First-principles data

| crystal | symmetry | system | functional | remark | result | experimental value |
|---|---|---|---|---|---|---|
| MgInAlTe4 | I-4 | N-on-Te substitution, in the growth regime where the defect forms most readily | r2SCAN+rVV10 with HSE06 band edges | further charges may be stable | formation energy with Fermi level at valence band top (charge 0) 3.96 eV; formation energy with Fermi level at valence band top (charge -1) 4.37 eV | - |
| Co5RhO8 | R-3m | - | HSE06 hybrid DFT | - | computed band gap 3.0 eV | - |
| La2Se3 | R-3c | - | r2SCAN+rVV10 | - | field gradient Vzz (La) 3.19 ×10²¹ V/m²; field gradient's asymmetry (La) 0.00; quadrupole coupling size (La) 15.9 MHz; highest NQR line (La) 3.41 MHz; field gradient Vzz (Se) -2.59 ×10²¹ V/m²; field gradient's asymmetry (Se) 0.09 | - |
| CaFe2Br8 | C2/m | - | r2SCAN+U+rVV10 | - | volume 32 Å³/atom | - |
| Hf5SnGe2 | I4/mcm | - | r2SCAN meta-GGA | - | nearest neighbours (Hf–Ge) 2.74 Å; nearest neighbours (Hf–Sn) 2.97 Å | - |
| Ni3Ga2Ge | P6/mmm | - | r2SCAN meta-GGA | - | bulk modulus 149 GPa | - |
| Ag2GaBSe3S | P1 | - | r2SCAN+D3(BJ) | - | hole mass (harmonic mean over directions) 0.753 m_e; energy of mixing from Ag2GaBS4 and Ag2GaBSe4 in the I-4 structure -0.333 meV/atom | - |
| a-Te-As-Se-Ge (28 at.% As, 24 at.% Se and 8 at.% Ge, balance Te) | - | - | r2SCAN+rVV10 | a learned potential made the glass; this method failed its lab check; its conductivities tend to be low | Allen-Feldman thermal conductivity at 300 K 0.129 W/(m K); thermal diffusivity at 300 K 0.104 mm²/s | - |
| W2SeS3 | Pm | vacant S site, Wyckoff position 1b at (0.33, 0.5, 0.24), most favourable chemical potential limit for the defect | r2SCAN+rVV10 with HSE06 band edges | - | formation energy with Fermi level at valence band top (charge 0) 1.85 eV; formation energy with Fermi level at valence band top (charge -1) 2.87 eV; formation energy with Fermi level at valence band top (charge -2) 4.45 eV | - |
| InGa2N3 | Cmc21 | - | r2SCAN meta-GGA | - | bulk modulus 176 GPa | - |
| Hf4N3 | R3m | - | r2SCAN, with independent particles | - | film's extinction coefficient k at 365 nm 1.80; film's refractive index n at 365 nm 2.01 | - |
| MgCdSe2 | I-42d | - | HSE06 hybrid DFT | - | energy of formation -1.1 eV/atom | - |
| rhombohedral Ba2NF(10-14) with a palmierite-type Ba3V2O8(01-12) overlayer | - | - | r2SCAN+rVV10 with HSE06 band edges | - | valence offset (film less substrate) -4.36 eV; conduction offset (film less substrate) -0.85 eV | - |
| CaAgZnSi2 | I-4m2 | - | r2SCAN meta-GGA | - | lowest optical phonon at the zone centre (negative if imaginary) 88.35 cm⁻¹ | - |
| HfSe0.333S2.667 | P21/m | random substitutional alloy | r2SCAN+rVV10 | - | mixing energy 3.0 meV/atom; interaction parameter 0.040 eV per shared site; density 5.79 g/cm³; volume above Vegard's law 0.2 % | - |
| SrZn(SeO3)2 | P21/c | - | r2SCAN meta-GGA | - | elastic constant (C46) 2.2 GPa | - |
| KZn(BH4)3 | R3 | - | r2SCAN meta-GGA | - | mean electron mass 1.10 m_e | - |
| Rb3PbGe2Cl9 | P-3m1 | - | r2SCAN + spin-orbit coupling | - | r2SCAN gap with the coupling 0.66 eV | - |
| BeGeN2 | Pna21 | T = 600 K | r2SCAN meta-GGA | - | lattice thermal conductivity 24 W/(m K); isotopically pure lattice thermal conductivity 26 W/(m K); lattice thermal conductivity in 100 nm grains 13 W/(m K); lattice thermal diffusivity 6.3 mm²/s; isochoric heat capacity 3.86 MJ/(m³ K); heat capacity weighted anharmonic linewidth percent of frequency 0.72 | - |
| 2H-NbS2 | P63/mmc | Ce-on-Nb substitution, doped with 5.56% cerium | mTASK | doubtful: the cells may differ in a second way, such as a distortion that only some of them made, so their differences needn't come from the stated change | density of states within about 0.4 eV of the Fermi level 0.530 states/eV per atom | - |
| kagome FeGe | - | under uniaxial strain of +1.5% in the [0001] direction | r2SCAN meta-GGA | - | volume 15 Å³/atom | unstrained FeGe (P213): volume = 12.89 Å³/atom (diffraction) |
| RbCuCl3 | P63/mmc | - | r2SCAN+rVV10 | - | energy of formation -1.4 eV/atom | - |
| BeAl2SiN4 | I-42m | T = 300 K | r2SCAN meta-GGA | - | frequency below which heat is carried in 100 nm grains (50%) 240 cm-1; frequency below which heat is carried in 100 nm grains (90%) 418 cm-1 | - |
| GdAg2In | Fm-3m | - | r2SCAN meta-GGA | - | electrons per atom (filled shells, Gd 5d) 2.4; band centre from the Fermi level (filled shells, Gd 5d) -2.31 eV; electrons per atom (filled shells, Gd 4f) 7.0; band centre from the Fermi level (filled shells, Gd 4f) -5.67 eV; electrons per atom (filled shells, Ag 4d) 9.7; band centre from the Fermi level (filled shells, Ag 4d) -5.13 eV | - |
| CrPt7 | Fm-3m | - | r2SCAN meta-GGA | - | elastic constant (C11) 324 GPa; elastic constant (C12) 214 GPa; elastic constant (C44) 79.6 GPa | - |
| NbCo4Pt | F-43m | - | r2SCAN meta-GGA | - | site moments (Nb) -0.51 μB; site moments (Co) 1.90 μB; site moments (Pt) 0.10 μB | - |
| Cs2Zn2Si8O19 | C2 | - | HSE06 hybrid DFT | - | computed band gap 6.3 eV | - |
| Na6BeO4 | P63mc | - | r2SCAN meta-GGA | - | energy above hull 26 meV/atom; cohesive energy 3.63 eV/atom; density 2.75 g/cm³ | - |
| ZrSe2O6 | P-3m1 | - | MACE-MPA-0+D3(BJ) (machine-learned potential) | - | volume 16 Å³/atom | - |
| moganite-type AlPO4 | P2/c | at 600 K | r2SCAN meta-GGA | - | median speed (heat carriers) 2.8 km/s | - |
| Ge2SeS | Pmc21 | As-on-Se substitution | a hydrogen-like model (on r2SCAN+rVV10's band mass) | a hydrogen-like estimate | defect's acceptor level, above the valence-band top 0.05 eV; defect's deepest level, from the nearer band edge 0.05 eV | - |
| Mn3Co | P4/mmm | - | r2SCAN meta-GGA | - | mean spins with what they induce (Co) 1.42 μB | - |